Calculated properties

| Formula | Space group | Case | observed | Theory | Remark | Static relative permittivity |
|---|---|---|---|---|---|---|
| Bi3 In1 S6 | Cmc21, No. 36 | - | - | r²SCAN and r²SCAN+rVV10 | - | 89 |
| AlMoO4 | Cmmm | - | - | r²SCAN+U and HSE06 | - | 38 |
| NaCdPO4 | I-4 | - | - | GGA-PBEsol | - | 6 |
| Ge3PO4F3 | P1 | - | - | GGA-PBEsol | - | 13 |
| Cs2KRh(CN)6 | P21/c | - | - | r²SCAN | - | 5 |
| MgNb2O6 (magnesium niobate) | Pbcn, No. 60 | - | static permittivity = 21.7 (powder, microwave dielectric measurement) | r²SCAN+rVV10 | - | 21 |
| LaHfF7 | P21 | - | - | r²SCAN | - | 8 |
| Al2O3 (alumina) | C2/m, No. 12 | - | Al2O3 (phase not stated): static permittivity = 9 (293 K, at 60 Hz) | r²SCAN | - | 8 |
| Ag2 As1 P1 S4 | P1, No. 1 | - | - | r²SCAN and r²SCAN+rVV10 | - | 9 |
| O9 Si3 Sn1 Sr1 | P-6c2, No. 188 | - | - | r²SCAN | - | 7 |
| MgSe (magnesium selenide) | P42/mnm, No. 136 | +1.6% biaxial strain in the (100) plane, other dimensions held | - | r²SCAN | - | 7 |
| RbMgAgTe2 | I-4m2 | +1% uniaxial strain along [001] | - | r²SCAN | - | 10 |
| B2 N1 P1 | Pmc21, No. 26 | - | - | GGA-PBEsol | doubtful | 11 |